LaCu2Al4Si in P4/nmm | r2SCAN meta-GGA | Drude plasma energy ħΩ_p 4.29 eV | root mean square (RMS) electron velocity on the Fermi surface 7.46 ×10⁵ m/s | λ × ρ0 22.7 ×10⁻¹⁶ Ω m² | lowest free-carrier plasma energy 2.65 eV | maximum plasma energy ħω_p 4.91 eV | resistivity × MFP along the best axis 18.5 ×10⁻¹⁶ Ω m²
CaS2 (calcium disulphide) in Pa-3, #205 | rev-vdW-DF2 | B0 49 GPa
LaAs2 (lanthanum diarsenide) in Cc, #9 | HSE06 hybrid DFT | computed smallest direct gap 1.34 eV | computed Eg (with SOC) 1.04 eV
Na2SO4 (disodium sulfate) in I-42m, #121 | HSE06 hybrid DFT | computed band gap 6.7 eV
SiO2 (silicon(IV) oxide) in P-3m1, #164 | DFT-LDA | lowest optical phonon frequency at Γ (imaginary shown as negative) 565.8 cm⁻¹
amorphous B–N–H (67 at.% B, 9 at.% N and 24 at.% H, ρ = 1.426 g/cm³) | r2SCAN+rVV10 (remark: a learned potential made the glass) | electronic contribution to the dielectric constant 4.72 | static dielectric constant κ 6.05
SmOF (samarium oxide fluoride) in Pnma, #62 | r2SCAN meta-GGA | EFG tensor eigenvalue Vzz for O -0.74 ×10²¹ V/m² | O-site field-gradient asymmetry parameter 0.89 | O quadrupolar coupling constant CQ (absolute value) 0.456 MHz | highest nuclear quadrupole resonance frequency of oxygen 0.123 MHz | EFG tensor eigenvalue Vzz for F -1.36 ×10²¹ V/m² | F-site field-gradient asymmetry parameter 0.42
Cs2Ba2PAs in P4mm | AM05 | average electron effective mass 0.29 mₑ
AgAsBa in P-6m2, #187 | r2SCAN and r2SCAN+rVV10 | highest polar LO phonon frequency 185 cm⁻¹
Rb2Pb3O6 in C2/m | HSE06 hybrid DFT | computed band gap 2.0 eV
cubic KH(100) on an orthorhombic Bi2Al4O9(001) substrate | r2SCAN+rVV10 | work of separation W_sep 0.802 J/m² | shortest film–substrate distance 1.96 Å | interface dipole -0.814 eV
AgMg2InS4 in Pmn21 | r2SCAN+rVV10, averaged at 300 K | avg. mh* 1.64 mₑ
HfCoAl2 in P4/mmm, Ta substituting for Hf, 1 in 8 | r2SCAN meta-GGA (remark: doubtful) | total spin magnetic moment of the cell 6.114 μ_B
C6H9O9P3 in P-1, #2 | r2SCAN+rVV10 shifted to the HSE06 gap | long-wavelength index of refraction 1.69 | ε∞ 2.86 | index of refraction n for 589 nm light 1.72 | birefringence Δn at long wavelengths 0.198 | Δn(589 nm) 0.224 | νd 32
LaMnNP in P4/nmm, #129 | r2SCAN meta-GGA | volume per atom 15 Å3/atom
C5FeO5 in C2/c | HSE06+BSE | E_opt (first bright exciton) 2.442 eV
Ge2O8ScTa in I-4m2, #119 | r2SCAN meta-GGA (remark: signs depend on the cell's orientation) | Pockels coefficient r51 -2.22 pm/V | Pockels coefficient r13 -1.05 pm/V
CdGe2K2O6 in C2221, #20 | r2SCAN shifted to the HSE06 gap | direct-transition absorption onset at α = 1 × 10⁴ cm⁻¹ 4.30 eV | computed absorption edge offset above Eg 0.09 eV | direct-transition absorption onset at α = 10 × 10⁴ cm⁻¹ 5.30 eV | coefficient of direct absorption for 589 nm light 0.00 per μm | ideal solar conversion efficiency of a 0.5 micron thick PV cell without phonon-assisted absorption 0.0 %
BiO7RuTa in P-1, #2 | r2SCAN+rVV10 | volume per atom 13 Å3/atom
GaMnZn3 in C2/c, #15 | r2SCAN meta-GGA | g(EF) 0.37 per eV per atom
AlFe2 in Pnma, #62 | r2SCAN meta-GGA | shear elastic modulus 70.4 GPa | Young's modulus of elasticity 181 GPa | ν 0.29 | mass density 6.18 g/cm3 | bulk modulus B 143 GPa | universal anisotropic index 1.1
glassy 34.2In2O3-38.9SnO2-16.1ZnO-10.7GeO2 (mol%) | r2SCAN meta-GGA (remark: a learned potential made the glass) | dielectric constant κ (static) 14.8
EuSi2Zn2 in I4/mmm, #139 | r2SCAN meta-GGA | unscreened Drude plasma energy 3.64 eV | unscreened plasma energy (minimum over polarisation directions) 3.11 eV | lowest volume plasmon energy Ep 14.72 eV | opaque-surface solar absorptance α_sol 48 % | daylight transmission at 10 nm thickness 20 % | spectral width of the hyperbolic regime 0.00 eV
γ-tritin tetranitride(100) slab | HSE06, as a correction to r2SCAN+rVV10 (remark: about 0.6 eV more on a face of like energy) | surface HSE06 ionization potential 6.21 eV | surface EA (HSE06) 4.50 eV [expt.: Sn3N4 (Fd-3m): surface ionisation energy = 5.9 eV (film)]
Cu2SnY2 in P4/mbm, #127 | r2SCAN meta-GGA | real part of the dielectric constant at a wavelength of 633 nm 3.6 | ε2 at 633 nm 15
CaIr2NbTi in I-4m2, #119 | r2SCAN meta-GGA | avg. Im ε_inter for λ from 800 to 2500 nm 27
NbSbF10 in P-1 | r2SCAN+rVV10 | mean net atomic charge of Nb from Bader analysis 3.12 e | mean net atomic charge of Sb from Bader analysis 3.41 e | mean net atomic charge of F from Bader analysis -0.65 e
BaFS in Cmce, #64 | r2SCAN meta-GGA | average surface energy of the equilibrium crystal shape 0.46 J/m² | proportion of the equilibrium particle surface occupied by the dominant facet type 69 % | flatness of the Wulff polyhedron 1.21 | elongation of the equilibrium crystal habit 1.01 | sphericity (Wulff construction) 0.91 | formation energy E_f of 5 nm NPs -2.834 eV atom⁻¹
amorphous As0.21Sb0.16Te0.13Se0.5 | r2SCAN+rVV10 (remark: a learned potential made the glass; this method failed its lab check; its conductivities tend to be low) | kAF (T = 100 K) 0.136 W/m-K | kAF (T = 150 K) 0.143 W/m-K | kAF (T = 200 K) 0.146 W/m-K | kAF (T = 250 K) 0.147 W/m-K | kAF (T = 400 K) 0.149 W/m-K | kAF (T = 500 K) 0.149 W/m-K
BiMoN3 in Cmcm | HSE06 hybrid DFT (remark: without LO-TO splitting) | highest phonon wavenumber at q = 0 (without LO–TO splitting) 935 cm⁻¹
P (elemental phosphorus) in P-3m1, #164, free carriers (electrons) | HSE06 + spin-orbit coupling | maximum power factor divided by relaxation time at 300 K 22 ×10¹⁰ W/(m K² s) | maximum power factor divided by relaxation time at 600 K 76 ×10¹⁰ W/(m K² s) | maximum power factor divided by relaxation time at 900 K 150 ×10¹⁰ W/(m K² s)
Cs2NaFe(CN)6 (dicesium sodium ferricyanide) in P21/c, #14 | r2SCAN meta-GGA | magnetic moment at the Fe site 0.87 μ_B